Calculated properties

[LDA] AlB4N3P2 [#8]: average volume per atom = 9 Å³/atom
[r2SCAN] Sr2Ni9Sb [#65]: average volume per atom = 15 Å³/atom
[r2SCAN] Ba2CePtO6 [#225]: average volume per atom = 15 Å³/atom [measured: volume = 14.86 Å³/atom (diffraction)]
[r2SCAN+rVV10] oxovanadium(V) phosphate [#129]: average volume per atom = 11 Å³/atom [measured: VO(PO4) (Pnma): volume = 11.87 Å³/atom (diffraction)]
[r2SCAN] Cd2(SeO4)(OH)2 [C2/c]: average volume per atom = 12 Å³/atom
[PBEsol] Fe7Co5PtNi [#99], at a pressure of 5 GPa: average volume per atom = 11 Å³/atom
[PBEsol] PbSn2ZnSe4 [#10]: average volume per atom = 25 Å³/atom
[PET-OMat-S (machine-learned potential)] Sr2Au2ZnSi5 [#38]: average volume per atom = 20 Å³/atom
[PET-OMAD-S (machine-learned potential)] TiRh2Zn [Fm-3m]: average volume per atom = 14 Å³/atom
[r2SCAN] Ta4W2TiAl [#123], 2/2 superlattice: average volume per atom = 17 Å³/atom
[rVV10] In2Ga2Se3Te [#160]: average volume per atom = 30 Å³/atom
[r2SCAN+rVV10] Tl2PmTbSe4 [#10]: average volume per atom = 29 Å³/atom
[r2SCAN] Tm2In3 [#83]: average volume per atom = 25 Å³/atom
[PET-MAD-S 1.6 (machine-learned potential)] Mg4Cd5HgTe10 [#21]: average volume per atom = 35 Å³/atom
[PBEsol] Ba2Li3Se2Te2 [#139]: average volume per atom = 27 Å³/atom
[r2SCAN] Ti6CoCu [#139]: average volume per atom = 15 Å³/atom
[r2SCAN] Cs2YZn3F12 [#166]: average volume per atom = 17 Å³/atom
[r2SCAN] Pd3Pt4In [#139]: average volume per atom = 16 Å³/atom
[PBEsol] YRh2Si [#194]: average volume per atom = 16 Å³/atom
[LAK] L10 VPt, (001)-plane biaxial strain: +2%: average volume per atom = 15 Å³/atom [measured: unstrained VPt (P4/mmm): volume = 14.08 Å³/atom (diffraction)]
[r2SCAN] TaMoRh8 [#65], (001)-plane biaxial strain: +1%: average volume per atom = 14 Å³/atom
[HSE06] SiSn [#164], uniaxial [11-20] strain of -1%: average volume per atom = 27 Å³/atom
[HSE06+D3(BJ)] Te2SbAsI2 [Pm]: average volume per atom = 32 Å³/atom
[PBEsol] BaAg2As2 [I4/mmm]: average volume per atom = 23 Å³/atom [measured: volume = 23.02 Å³/atom (295 K, diffraction)]